Calculations on wurtzite AlN (P63mc) with AFQMC on the volume (with the RPA's size correction) yield a V_AFQMC of 10.52 Å3/atom, a relative AFQMC correction to the equilibrium volume of 1.2 % and an auxiliary-field QMC bulk modulus B of 208 GPa. In the lab, it shows a volume of 10.43 Å³/atom (diffraction) and a bulk modulus of 201 GPa (ceramic, hot pressed, 1% porosity).